First-principles data

r2SCAN with HSE06 band edges run on CdZn4Se4S (space group Imm2), N on S's site, in the growth that favours it most (remark: further charges may be stable) finished: formation energy at the VBM for charge state +1 = 3.64 eV, formation energy at the VBM for charge state -1 = 3.15 eV
DFT (LDA) run on C₆H₅BrN₂ (space group P-1), 4 GPa finished: calculated smallest direct gap = 1.825 eV
r2SCAN+rVV10 run on TiSnSe₄ (space group P2/m) (remark: has imaginary modes) finished: frequency of the most unstable phonon mode = -61 1/cm, ω_max = 285 1/cm
DFT (r2SCAN) run on Pt₅CdAs (space group P4/mmm) finished: principal EFG component Vzz at the Cd site = 0.47 ×10²¹ V/m², Cd quadrupolar asymmetry parameter ηQ = 0.00, principal EFG component Vzz at the As site = 3.13 ×10²¹ V/m², As quadrupolar asymmetry parameter ηQ = 0.00, absolute value of eQV_zz/h at the arsenic nucleus = 23.5 MHz, highest nuclear quadrupole resonance frequency of arsenic = 11.8 MHz
HSE06+D3(BJ) run on Hf₂TiSe₆ (space group P-3m1), in the Hf₂TiS₆ lattice finished: density of states within about 0.2 eV of the Fermi energy = 0.092 states/eV per atom
DFT (r2SCAN) run on TiFeSb (space group F-43m) finished: formation energy = -0.4 eV atom⁻¹
DFT (r2SCAN) run on SrNi3Zn9 (space group C2/m) finished: rigidity modulus = 35.1 GPa, modulus of elasticity = 94.1 GPa, transverse contraction ratio = 0.34, ρ = 7.44 g cm⁻³, B = 96.8 GPa, universal anisotropy index (5G_V/GR + KV/KR − 6) = 1.6
DFT-PBEsol run on In5GaP5Bi (space group Pmm2) finished: lowest zone-center optical phonon frequency (negative if imaginary) = 14.39 1/cm, κl,avg (300 K) = 4.095 W/(m·K), direction-averaged lattice contribution to the thermal conductivity at 300 K with every element isotopically pure = 4.124 W/(m·K)
DFT (r2SCAN) run on ScPt₂ (space group I4₁/amd) finished: second-order elastic constant C11 = 282 GPa, second-order elastic constant C12 = 156 GPa, second-order elastic constant C13 = 137 GPa, second-order elastic constant C33 = 271 GPa, second-order elastic constant C44 = 86.7 GPa, second-order elastic constant C66 = 115 GPa
DFT (r2SCAN) run on SrF₂ (space group P4/nmm) finished: cell volume per atom = 15 Å³ per atom; vs measured: SrF2 (Fm-3m): volume 15.54 Å³/atom (diffraction)
r2SCAN+U+rVV10 run on LiBaVCl₆ (space group P312) finished: effective density of states in the valence band at 300 K = 2.6e+20 cm^-3, splitting between the top valence band and the next same-spin band = 0.05 eV, energy offset to the valence-band maximum of the other spin channel = 1.03 eV
hybrid DFT (HSE06) run on Tl2NiO4 (space group Ima2) finished: calculated band gap Eg = 0.8 eV